Simulation summary

Within DFT (r2SCAN), barium at the strontium position (20-fold site) in Sr3Pd7In2 [R-3m, no. 166] (1 in 12) is found to have a lattice parameter a of 5.759 angstrom, a unit-cell edge length c of 26.12 angstrom, an avg. dopant–NN distance (20 neighbors) of 3.538 angstrom and a per-atom volume change ΔV/V_0 of 0.489 %.
Within DFT (r2SCAN), Li3Pd4Ge [I4/mmm] is found to have an absorption cross section per unit volume of a small sphere in water from 400 to 700 nm of 21 μm²/μm³ and an absorption cross section per unit volume of a small sphere in water from 700 to 1350 nm of 4.8 μm²/μm³.
C vacancy in Sr3Co(CN)3 [P63/m] (in the growth that favours it most) was studied in r2SCAN with HSE06 band edges, where its defect formation energy with E_F halfway between the VBM and CBM equals 0.97 eV.
A neutral hydrogen interstitial in Cu14ZnIn [P4/mmm, no. 123] (32-atom cell, from the pure elements) was studied in PET-MAD-S 1.6 (machine-learned potential), where its defect formation enthalpy ΔH_f equals 0.29 eV.
Within DFT (r2SCAN), ScFe4Ga8 [I4/mmm, no. 139] (remark: metallic, and in good metals electrons carry most of the heat) is found to have a bulk-to-shear modulus ratio of 1.78, a v_l of 5.04 km s⁻¹, a transverse wave speed c_T of 2.85 km s⁻¹, a mean sound speed of 3.17 km s⁻¹, a Debye characteristic temperature of 388 K and a κ_ph,min of 1.0 W/m-K.
Al3S4 [P-43m, no. 215] was studied in DFT (LDA), where its near-Fermi-level density of states (DOS, window half-width ≈ 0.2 eV) equals 0.301 states/eV per atom and its ΔE relative to C2/m equals 83.24 meV per atom.
Interstitial O in SrSiO3 [P-1] was studied in r2SCAN with HSE06 band edges, where its zero-phonon line for hole capture in charge state -2 equals 3.16 eV, its reorganisation energy λ for hole capture by a centre of charge -2 equals 1.09 eV, its ⟨ħω⟩ (h⁺ capture, initial q = -2) equals 58 meV, its lower-bound Huang-Rhys factor for capture of a hole by the defect with charge -2 equals 18.8, its classical hole capture barrier (q = -2) equals 0.99 eV and its PL peak position for radiative hole capture by the -2 charge state equals 2.08 eV.
Within r2SCAN+rVV10, a neutral vacant tungsten site (next to 6 Se) in TaW3Se6Te2 [P-6m2, no. 187] (36-atom cell) is found to have an average outward movement of the atoms coordinating the defect site of 0.074 angstrom and a maximum change in position of a host atom of 0.102 angstrom.
hexagonal rhenium diboride was studied in DFT-PBEsol, where its formation enthalpy equals -0.47 eV atom⁻¹.
LuO3 [Cmcm, no. 63] (-1% biaxial strain in the (001) plane) was studied in TM, where its near-Fermi-level density of states (DOS, window half-width ≈ 0.2 eV) equals 1.065 states/eV per atom.
Within DFT (r2SCAN), ordered In0.5Ga0.5N [Pna21, no. 33] is found to have a calculated E_gap of 0.98 eV. Measurements on In0.5Ga0.5N (alloy, wurtzite, P63mc) find a band gap of 1.75 eV (film, 295 K, optical absorption).
Within r2SCAN shifted to the HSE06 gap, La2CuInS5 [Cmc21, no. 36] is found to have a long-wavelength refractive index of 2.87, an ion-clamped dielectric constant of 8.21, a n at 589 nm of 3.23, a long-wavelength birefringence of 0.156, a birefringence Δn at 589 nm of 0.397 and a direct absorption onset at α = 1 μm⁻¹ of 1.55 eV.
MgZnHg4Te6 [Cm, no. 8] was studied in DFT (r2SCAN), where its electron effective mass equals 0.03 mₑ.
Within a dielectric-dependent hybrid+SOC, K0.5Na0.5TaO3/YScO3 on Ba0.5Pb0.5TiO3(001) (remark: this method failed a lab check: barrier for electrons) is found to have a CBO (YScO3 relative to K0.5Na0.5TaO3) of 2.85 eV.
Within r2SCAN+U, CuCdZnF6 [C2/c, no. 15] is found to have a closest Cu–F contact distance of 1.90 angstrom, a closest Zn–F contact distance of 2.00 angstrom and a closest Cd–F contact distance of 2.22 angstrom.
Within rVV10, Mn3B4 [Immm] is found to have a formation enthalpy of -0.36 eV atom⁻¹. As measured, it has a formation enthalpy of -236.4 kJ/mol (orthorhombic, 298 K).